Crystal, Symmetry, Case, measured, Theory, Remark, Result
ErSb(100) [Fm-3m]/SrSn(001) [Cmcm] interface, -, -, -, r²SCAN+rVV10, -, work of separation 0.82 J/m²; shortest distance across 2.94 Å; contact potential 0.68 eV
ZrSiS, #129, biaxially strained by -3% in the (110) plane, "unstrained ZrSiS (tetragonal PbFCl-type, P4/nmm): highest zone-centre phonon = 347 cm⁻¹ (single crystal, 300 K, Raman spectroscopy)", vdW-DF, without LO-TO splitting, top optical phonon 373 cm⁻¹
Cu2ZnSiSe0.417S3.583, #31, random mixed crystal, -, hybrid DFT (HSE06), -, "gaps to the conduction edge at other points (near k = (0, 0, 0.4)) 2.84 eV"
EuHfSb, #139, -, -, "the learned potential PET-OMATPES, at its own relaxed structure and not DFT's", -, "volume in a learned potential, at its own relaxed structure 27.27 Å³ per atom; formation energy in a learned potential, at its own relaxed structures -0.786 eV per atom; energy above rivals in a learned potential, at its own relaxed structures 134 meV per atom"
C8H22I6N2Sn2, C2/c, -, -, r²SCAN+rVV10, -, electron density of states mass 3.2 m_e; effective density of conduction states at 300 K 1.4e+20 per cm³; distance to the next conduction band 0.27 eV; hole mass 3.0 m_e; hole density of states mass 6.6 m_e; effective density of valence states at 300 K 4.3e+20 per cm³
NaYNiH6, #216, -, -, DFT (r2SCAN), -, "electrons per atom (filled shells, Y 4d) 2.0; band centre from the Fermi level (filled shells, Y 4d) -4.47 eV; electrons per atom (filled shells, Ni 3d) 8.7; band centre from the Fermi level (filled shells, Ni 3d) -3.99 eV; electrons per atom (filled shells, H 1s) 1.3; band centre from the Fermi level (filled shells, H 1s) -5.56 eV"
PtSn/In2AsP(001) contact, -, -, -, DFT (r2SCAN), -, interface energy 0.87 J/m²
V3OF11, #1, -, -, r²SCAN+U+rVV10, -, mean Bader charge (V) 2.45 e; mean Bader charge (O) -0.68 e; mean Bader charge (F) -0.61 e
TiTe, #194, -, -, DFT (r2SCAN), -, net moment 0.00 μB per atom
AgAl, #10, -, AgAl (R-3m): volume = 17.18 Å³/atom (diffraction), N12, -, volume 16.5 Å³ per atom
ZnGa7Al8Sb16, #1, -, -, HSEsol, -, net moment 0.00 μB per atom
Ag5Au2Bi, #71, -, -, DFT (r2SCAN), -, resistivity times mean free path along worst axis 13.3 ×10⁻¹⁶ Ω m²
hexagonal MnSb, -, -, -, DFT (r2SCAN), -, permittivity at 633 nm (ε1) -4.6; permittivity at 633 nm (ε2) 13
Co2TaSe3, #11, -, -, r²SCAN+rVV10, -, theoretical layer band gap 0.11 eV; theoretical layer band gap with spin-orbit coupling 0.10 eV
Sc4RhAg2In, #166, -, -, DFT (r2SCAN), -, width of hyperbolic range 0.00 eV; mean interband ε2 from 800 to 2500 nm 30
Sr3Pt3Sn, #63, -, -, DFT (r2SCAN), -, states at the Fermi level 0.59 per eV per atom